crystal & symmetry & case & lab value & method & remark & result \\
\hline
CaSc2SiN4 & Cmcm & - & - & DFT-r2SCAN & - & electrons per atom (filled shells, Sc 3d) 1.4; band centre from the valence band top (filled shells, Sc 3d) -2.36 eV; electrons per atom (filled shells, Si 3p) 1.1; band centre from the valence band top (filled shells, Si 3p) -4.79 eV; electrons per atom (filled shells, N 2p) 4.4; band centre from the valence band top (filled shells, N 2p) -2.56 eV \\
tin(II) selenide (SnSe) & No. 11 & - & SnSe (Fm-3m): volume 27.27 Å³/atom (diffraction) & DFT-r2SCAN & - & volume 27.9 Å³/atom \\
TiTa2C3 & Immm & - & - & DFT-PBEsol & - & density of states within about 0.2 eV of the Fermi level 0.300 states/eV per atom \\
Mg$_2$Pd$_7$Sb$_2$ & No. 44 & - & - & DFT-r2SCAN & - & mean interband ε2 from 800 to 2500 nm 33 \\
Ti$_2$RhAl$_5$ & No. 12 & - & - & DFT (LDA) & - & volume 14.9 Å³/atom \\
rhombohedral CuAgV2O6 & R3, No. 146 & - & - & DFT-PBEsol & - & mean electron effective mass 1.92 m_e \\
Al_Si at the PtSi(110)/Si(111) interface & - & 1.3×10¹⁴ per cm² & - & DFT-r2SCAN & an idealized interface; this method failed its lab check & segregation energy (from the interior of Si) -1.93 eV; segregation energy (from the interior of PtSi) 0.07 eV; partition energy (inside PtSi less inside Si) -2.00 eV; shift of the electron barrier (doped less clean) 0.06 eV \\
Y$_3$RhIr$_2$ & No. 123 & - & - & DFT-r2SCAN & - & interband ε2 (3 eV) 8.2; interband ε2 (5 eV) 13 \\
Ag$_2$MgGeSe$_4$ & No. 82 & at 300 K & - & r2SCAN+rVV10 & - & lattice thermal conductivity 0.42 W/(m K); isotopically pure lattice thermal conductivity 0.42 W/(m K); lattice thermal conductivity in 100 nm grains 0.39 W/(m K); lattice thermal diffusivity 0.27 mm²/s; isochoric heat capacity 1.54 MJ/(m³ K); heat capacity weighted anharmonic linewidth percent of frequency 7.7 \\
RuB & P-6m2 & - & - & DFT (LDA) & - & density of states within about 0.2 eV of the Fermi level 0.266 states/eV per atom; mean Fermi velocity 6.793 10⁵ m/s \\
filled skutterudite LaOs$_4$P$_{12}$ & - & - & - & DFT-r2SCAN & - & absorption of a small sphere in water (400 to 700 nm) 5.0 μm²/μm³; absorption of a small sphere in water (700 to 1350 nm) 1.7 μm²/μm³ \\
K$_2$NaZnB$_5$O$_{10}$ & No. 15 & - & - & r2SCAN shifted to the HSE06 gap & - & refractive index at 589 nm (along a) 1.53; refractive index at 589 nm (along b) 1.54; refractive index at 589 nm (perpendicular to the ab plane) 1.55 \\
Au$_6$Al$_2$Sn & No. 12 & - & - & DFT-r2SCAN & - & unscreened plasma energy of free electrons 6.51 eV; least unscreened plasma energy over polarisations 5.12 eV; plasmonic quality −ε1/ε2 at 633 nm 1.1; sunlight absorbed by an opaque piece 24 %; daylight through a 10 nm film 24 %; width of hyperbolic range 0.00 eV \\
monoclinic hafnium dioxide & - & W$_{Hf}$-Mg$_{Hf}$ & - & PBE0 & the host may rearrange around Mg_Hf–W_Hf(+2) & binding energy (positive if they attract) (Mg_Hf(0) + W_Hf(+2) → Mg_Hf–W_Hf(+2)) 0.32 eV \\
Rb$_2$SnH$_5$F & No. 107 & - & - & PET-MAD-S 1.6 (machine-learned potential) & - & lowest optical phonon at the zone centre (negative if imaginary) 74.76 cm⁻¹ \\
Rb$_3$U$_4$O$_{12}$ & No. 166 & - & - & r2SCAN+U shifted to the HSE06 gap & - & refractive index at 589 nm (across c) 2.11; refractive index at 589 nm (along c) 2.10 \\